Calculated properties

Mg6Te5Se in C2/m, -2.4% uniaxial strain along [010] by TPSSh -> calculated bandgap 1.12 eV
K5HCl4 in R-3m by HSE -> calculated bandgap 4.70 eV
H2Pb2O3 in P-3m1 by HSE -> calculated bandgap 1.52 eV
ordered Mg1.5Zn0.5Ni in Fd-3m by r²SCAN -> calculated bandgap 0.00 eV
Be3HgS4 in P-43m by HSE -> calculated bandgap 3.32 eV
grumiplucite (HgBi2S4) by r²SCAN -> calculated bandgap 1.50 eV [experiment: band gap 1.41 eV (powder, diffuse reflectance)]
In3Se2S2 in C2/m by vdW-DF -> calculated bandgap 0.00 eV
Al2S3 in R-3c by HSE -> calculated bandgap 3.38 eV [experiment: Al2S3 (wurtzite): band gap 4.1 eV (298 K)]
HfSSe in P63mc, +1.5% uniaxial strain along [1-100] by DD-RSH-CAM -> calculated bandgap 1.49 eV
NaAuI2 in P63/mmc by GGA-PBEsol -> calculated bandgap 2.62 eV
Cs2NaSbCl6 double perovskite in Fm-3m by HSE -> calculated bandgap 3.88 eV
AgCrTiS4 in P2/m by HSE -> calculated bandgap 0.70 eV
double perovskite Bi2NiMnO6 in P21/c by HSE -> calculated bandgap 1.93 eV
MgFeInO4 in Imma by HSE -> calculated bandgap 4.14 eV
PdSeO3 in P21/m by HSE -> calculated bandgap 2.84 eV [experiment: PdSeO3 (P21/m): optical gap 2.71 eV (nanostructure, 2 layers, UV-vis absorption)]
NaSnP in P63mc by HSE06+D3 -> calculated bandgap 1.06 eV [experiment: optical gap 0.95 eV (from a Tauc plot for an indirect gap, at an unstated temperature, by diffuse reflectance)]
HfZrTi6N8 in Fmmm, +1.5% shear strain between [100] and [010] by mBEEF -> calculated bandgap 0.00 eV
orthorhombic GeS in Pnma by r2SCAN+D4 -> calculated bandgap 1.07 eV [experiment: band gap 1.69 eV (orthorhombic layered, 80 K, optical absorption)]
Nb2O5 in P1 by HSE -> calculated bandgap 3.05 eV [experiment: Nb2O5 (phase not stated): band gap 3.4 eV (n-type)]
Na2PuSbTe4 in P2/m by HSE -> calculated bandgap 1.21 eV
InAu2Sb in R-3m, +1.6% uniaxial strain along [1-100] by GGA-PBEsol -> calculated bandgap 0.00 eV
C14H9F5N2O2 in P21 by HSE -> calculated bandgap 4.87 eV
Mg3Nb2O8 in C2/m, -3% uniaxial strain along [100], other dimensions held by WC -> calculated bandgap 4.30 eV
AgPt2Te3 in P-3m1 by r²SCAN -> calculated bandgap 0.00 eV
KSrCoH6 in F-43m by HSE -> calculated bandgap 4.37 eV
wurtzite InSb by HSE12 -> calculated bandgap 0.63 eV [experiment: InSb (sphalerite, F-43m): band gap 0.18 eV (at Γ)]
MgY2GeN4 in I-42m by evGW@r2SCAN -> calculated bandgap 2.23 eV
Ca2GaRhO5 in Cmc21 by HSE -> calculated bandgap 3.32 eV
Sr2Ag4InBi3 in P-4m2 by HSE -> calculated bandgap 0.00 eV
Ti2InN in R3m, -1.5% biaxial strain in the (11-20) plane by HLE17 -> calculated bandgap 0.00 eV [experiment: unstrained Ti2InN (Cr2AlC type, P63/mmc): band gap 0 eV (a metal, no gap)]
Li8TaO6 in P-1 by GW (G₀W₀@r2SCAN) -> calculated bandgap 2.43 eV
Ca3Sn2PbS6 in C2/m by GW (G₀W₀@r2SCAN) (remark: doubtful: the gap is so narrow that the bands may be crossed or inverted) -> calculated bandgap 0.14 eV